1. Ga6P2AsSb3 [P3m1], +1.2% uniaxial strain along [0001]: PET-MAD-S 1.6 (machine-learned potential) cell volume per atom 25.0 Å³/atom
2. CsAuH₄ [C2/c]: DFT-r2SCAN convex hull distance ΔE_hull 36 meV atom⁻¹, atomisation energy per atom 2.43 eV per atom, volumetric mass density 4.55 g/cm3, formation energy per atom including spin-orbit coupling -0.200 eV per atom
3. Zr₃AlC₂ MAX phase(101̄1) slab [P6₃/mmc]: r²SCAN+rVV10 surface energy per unit area 2.30 J m-2
4. hafnium silicate (HfSiO₄) [I4₁/amd], B_{Si}: PBE0 trap level E_t − E_v (+/0) 1.03 eV, acceptor ionization energy (0/-) 1.55 eV
5. In₂AlGaS₆ [P1]: DFT-PBEsol cell volume per atom 23.4 Å³/atom
6. ZnPtS₂ [P3̄m1]: r²SCAN+rVV10 cell volume per atom 19.3 Å³/atom
7. CoFeAlO4 [P41]: r²SCAN+U effective density of states for holes at T = 300 K 3.8e+20 cm⁻³, separation of the two highest valence bands in the VBM spin channel 0.00 eV, splitting between the highest spin-up and highest spin-down valence states 0.02 eV
8. RaCuSF [P4/nmm]: r²SCAN shifted to the HSE06 gap n_o(589 nm) 2.40, RI at 589 nm (along c) 2.21
9. TiTaMo4 [Cmmm], neutral Ti vacancy, 36-atom cell: DFT-HSE06 density of states within about 0.4 eV of the Fermi energy 0.587 states/eV per atom
10. MnPtAl(101̄3) slab [P6₃/mmc]: DFT-r2SCAN E_vac − E_F 4.30 eV
11. TiW3Re2 [P-3m1]: DFT-r2SCAN magnetic moment per atom 0.00 μB per atom
12. In₂GaSb₃ [C2/m], C2/m order: BEEF-vdW (remark: doubtful: it includes the strain energy of another functional's geometry) E_form 0.07 eV per atom
13. Mg₂Zr₂Ag [I4/mmm]: DFT-r2SCAN bulk modulus B_0 70 GPa
14. Y₃AgAu₂In₃ [P6̄2m]: DFT-r2SCAN unscreened intraband plasma energy 3.56 eV, unscreened plasma energy (minimum over polarisation directions) 2.03 eV, lowest plasmon excitation energy 12.32 eV, −ε′/ε″ (633 nm) 0.08, fraction of incident sunlight absorbed by an opaque specimen 41 %, fraction of daylight transmitted by a 10-nm-thick film 26 %
15. CaMgNi [Pnma]: DFT-r2SCAN volume-specific absorption cross-section σ_abs/V of a small sphere in H₂O (400–700 nm) 18 μm²/μm³, volume-specific absorption cross-section σ_abs/V of a small sphere in H₂O (700–1350 nm) 5.0 μm²/μm³
16. Y2Pt3AgSn4 [P-4m2]: DFT-r2SCAN modulus of rigidity (G) 19.4 GPa, E 55.0 GPa, Poisson ratio (ν) 0.42, volumetric mass density 10.2 g/cm3, bulk modulus B 108 GPa, A_U 0.54
17. Ca₂MgAs₂ [Cmc2₁]: r²SCAN and r²SCAN+rVV10 static dielectric constant κ 14.8
18. La2Ni4CuGe3 [P4mm]: DFT-r2SCAN cell volume per atom 17.1 Å³/atom
19. Pd₃S [Cmcm]: DFT-r2SCAN λ_ep 0.20, share of the total EPC constant due to the three lowest-frequency phonon branches 28 %, SC transition temperature (Tc) 0.00 K, anisotropic T_c 0.00 K, renormalized Sommerfeld coefficient γ_0(1 + λ_ep) 2.5 mJ/(K² mol of formula units), N(E_F) for both spins 0.22 per eV per atom
20. Zn₂TeSe [R3m]: HSE06 + spin-orbit coupling S (undoped, 600 K) -449 uV/K, S (undoped, 900 K) -332 uV/K
21. Cd₃PCl₃ [Pnma]: r²SCAN+rVV10 a-axis hole effective mass 2.2 m_0, m*_h,b 3.0 m_0, hole effective mass along the c axis 3.4 m_0
22. Rb₃TlTh₂Se₆ [C2/m]: r²SCAN+rVV10 cell volume per atom 33.8 Å³/atom
23. MgZnO₂ [P4̄2₁m], V_{Mg}× (site 2 of 2), 32-atom cell: DD-RSH-CAM (remark: doubtful) calculated widest DOS gap near the Fermi level E_F 2.843 eV; vs observed: MgZnO2 (alloy, P63mc): band gap = 4.5 eV (film)
24. MgAgAu₄(001) slab [C2/m], MgAu₂-terminated, with AgAu₂ beneath and, on the other side, AgAu₂-terminated, with MgAu₂ beneath: DFT-r2SCAN averaged surface energy E_surf 0.87 J m-2, mean tensile surface stress averaged over in-plane directions 2.1 N/m